Computed values

HSE predicts that interstitial Se in Zn3In2Se6 (space group R3) has a (0/+1) level relative to the valence band maximum of 0.58 eV and a (0/+1) level's depth below the conduction band minimum of 1.30 eV.

LDA gives ReWS2Se2 (space group Pm, No. 6) (remark: doubtful: it includes the strain energy of another functional's geometry) a formation enthalpy of -0.6 eV/atom.

HSE06 with spin–orbit coupling predicts that electrons in the conduction band of Ba4RhSbO8 (space group Cmmm, No. 65) has an absolute Seebeck coefficient S(T = 900 K) at doping level N = 1e+18 cm⁻³ of -649 uV/K, an absolute Seebeck coefficient S(T = 900 K) at doping level N = 1e+19 cm⁻³ of -451 uV/K, an absolute Seebeck coefficient S(T = 900 K) at doping level N = 1e+20 cm⁻³ of -252 uV/K and an absolute Seebeck coefficient S(T = 900 K) at doping level N = 1e+21 cm⁻³ of -69 uV/K.

r²SCAN predicts that Sc4PtZn3 (space group Pmmm, No. 47) has a nearest-neighbour Sc–Pt distance of 2.82 Å and a nearest-neighbour Sc–Zn distance of 2.84 Å.

r²SCAN with HSE06 band edges gives YSb on Ga2AsSb(001) (remark: this method failed a lab check: a barrier's change between two contacts on one III–V crystal; this method failed a lab check: a barrier's change between two nitrides or other such compounds on Si or Ge) a Φ_Bn of 0.33 eV and a Φ_Bp of 0.08 eV.

r²SCAN predicts that Zr3Pt3Zn2Al (space group Amm2, No. 38) has an average partial charge on zirconium by Bader partitioning of 1.75 e, an average partial charge on platinum by Bader partitioning of -2.33 e, an average partial charge on zinc by Bader partitioning of 0.00 e and an average partial charge on aluminum by Bader partitioning of 1.72 e.

r²SCAN+SOC predicts that RuCuPtAl (space group F-43m, No. 216) (remark: doubtful) has a N(E) within ~0.2 eV of E_F of 0.830 states/eV per atom and a largest on-site spin moment of 0.801 μB.

r²SCAN+rVV10 gives C17H20O3 (space group P-1) a CBM effective mass of 21.00 mₑ.

r²SCAN predicts that RuAl2 (space group I4/mmm, No. 139) (temperature: 600 K) has a 50% thermal conductivity accumulation frequency of 137 cm-1 and a 90% thermal conductivity accumulation frequency of 306 cm-1.

r²SCAN+U+rVV10 predicts that Cu(NO3)2 (space group I4_1/a, No. 88) has an average volume per atom of 13 Å³ per atom. In the lab, Cu(NO3)2 (Pmn21) shows a volume of 12.92 Å³/atom (diffraction).

r²SCAN predicts that Mn2Ru3Al (space group Cmmm) has a nearest-neighbour Mn–Ru distance of 2.57 Å and a nearest-neighbour Ru–Al distance of 2.59 Å.

r²SCAN+rVV10 predicts that Y2AgInTe4 (space group R3m, No. 160) has a formation enthalpy of -1.1 eV/atom.